Computed values

- NaPbSCl (P4/mmm): DFT-HSE06 computed band gap E_g 1.28 eV
- orthorhombic FeTeI (Pmmn): r2SCAN+rVV10 computed band gap E_g 0.00 eV
- inverse spinel nickel aluminate (Imma): DFT-HSE06 computed band gap E_g 5.06 eV; vs observed: NiAl2O4 (spinel, Fd-3m): optical gap = 3.34 eV (ceramic, 298 K, UV-Vis absorption)
- FeZr(BO3)2 (R-3): DFT-PBE computed band gap E_g 0.41 eV
- monoclinic ordered Rb0.5Li0.5NO3 (C2): DFT-HSE06 computed band gap E_g 5.54 eV
- monoclinic ordered Ga1.5Al0.5O3 (Cm), +3% biaxial strain parallel to (001): GW (G0W0@PBE) computed band gap E_g 4.24 eV; vs observed: Ga1.5Al0.5O3 (alloy, monoclinic beta, C2/m): band gap = 5.15 eV (film, XPS energy loss onset)
- rhombohedral KO3Br (R3m), +1.2% biaxial strain parallel to (0001): GLLB-SC computed band gap E_g 5.85 eV
- (100) t-hafnium oxide surface, 9.0 Å thick: DFT-r2SCAN computed band gap E_g 3.60 eV; vs observed: bulk HfO2 (phase not stated): band gap = 5.8 eV (approximate)
- orthorhombic CsTaS3 (Cmc21): DFT-HSE06 computed band gap E_g 1.13 eV
- tetragonal TlGaSe2 (thallium gallium diselenide) (I4/mcm): DFT-HSE06 computed band gap E_g 0.93 eV; vs observed: TlGaSe2 (monoclinic, C2/c): band gap = 1.95 eV (indirect)
- tetragonal ThAsH (P4/nmm): DFT-PBE computed band gap E_g 0.00 eV
- CdGa2SiN4 (I-42m): DFT-HSE06 computed band gap E_g 2.83 eV
- tetragonal CuAlO2 (copper aluminum oxide) (P42/mmc): DFT-HSE06 computed band gap E_g 3.02 eV
- matlockite (PbFCl) (P4/nmm): PBE0@PBE computed band gap E_g 5.24 eV; vs observed: band gap = 5.2 eV (single crystal, reflection spectroscopy)
- LuRu2Si2 (I4/mmm): DFT-r2SCAN computed band gap E_g 0.00 eV
- rocksalt magnesium selenide (Fm-3m), under +5.4% shear between [110] and [001]: DFT-PBEsol computed band gap E_g 1.47 eV; vs observed: unstrained MgSe (zincblende, F-43m): band gap = 4.0 eV